Computed values

[rev-vdW-DF2] Bi2Te3-type indium(III) telluride: mean atomic volume = 31 Å³ per atom [measured: In2Te3 (F-43m): volume = 35.18 Å³/atom (diffraction)]